DFT results

* S$_5$Sb$_2$Sr$_2$ [P2$_1$/c]: r2SCAN+rVV10 electrons per atom (filled shells, Sb 5s) 1.8, band centre from the valence band top (filled shells, Sb 5s) -8.25 eV, electrons per atom (filled shells, Sb 5p) 2.5, electrons per atom (filled shells, S 3p) 5.0, band centre from the valence band top (filled shells, S 3p) -2.02 eV
* LiO [Pnma], (110) surface, 7.9 Å film: HSE06 calculated band gap 4.20 eV; vs measured: bulk LiO (P63/mmc): optical gap 3.0 eV (powder, 295 K, UV/Vis diffuse reflectance)
* In$_7$S$_{10}$ [R32]: r2SCAN+rVV10 mean Bader charge (In) 1.27 e, mean Bader charge (S) -0.89 e
* Zr2Pt2GaBi [I-42d], (112) surface, ending in GaBi over Pt: r²SCAN work function 4.81 eV
* Ce$_2$Li$_3$Se$_6$U [C2/m]: r²SCAN hole mass (along b) 5.9 m_e, hole mass (along a) 6.3 m_e, hole mass (normal to the ab plane) 40 m_e
* CSi$_3$Sn$_4$ [Amm2], -0.5% biaxial strain in the (001) plane: r²SCAN lattice constant a 4.050 Å, lattice constant b 8.187 Å, lattice constant c 11.65 Å, density 4.909 g/cm³, mean distance to the nearest neighbour 2.318 Å, shortest distance from C to its first shell of neighbours 2.245 Å
* matlockite-type BaFI [P4/nmm]: PET-MAD-S 1.6 (machine-learned potential) volume 29.2 Å³/atom; vs measured: volume 28.74 Å³/atom (diffraction)
* ZrCuAl [Imm2]: r²SCAN states at the Fermi level per eV per atom of its element (Zr 4d) 1.15, states at the Fermi level per eV per atom of its element (Cu 3d) 0.13, states at the Fermi level per eV per atom of its element (Al 3p) 0.25
* Al$_3$CoTi$_4$ [Cm], +1% biaxial strain in the (001) plane: r²SCAN density of states within about 0.2 eV of the Fermi level 0.861 states/eV per atom, energy relative to the unstrained cell 1.641 meV/atom, mean in-plane stress, positive in tension 1.756 GPa
* DyMoNa$_2$O$_8$P [Ibca]: r2SCAN shifted to the HSE06 gap (remark: 4f levels left out) onset of direct absorption at 1 per μm 5.78 eV, calculated onset above band gap 0.03 eV, onset of direct absorption at 10 per μm 6.04 eV, direct absorption at 589 nm 0.00 per μm, efficiency of an ideal solar cell 0.5 μm thick by direct absorption 0.0 %
* C$_{12}$H$_{18}$CdN$_2$O$_6$ [C2/c]: r2SCAN+rVV10 formation energy -0.38 eV/atom
* AgAs$_2$In$_3$Te$_2$ [P$\bar{4}$m2]: r2SCAN+rVV10 mean Bader charge (Ag) 0.14 e, mean Bader charge (In) 0.83 e, mean Bader charge (As) -0.82 e, mean Bader charge (Te) -0.50 e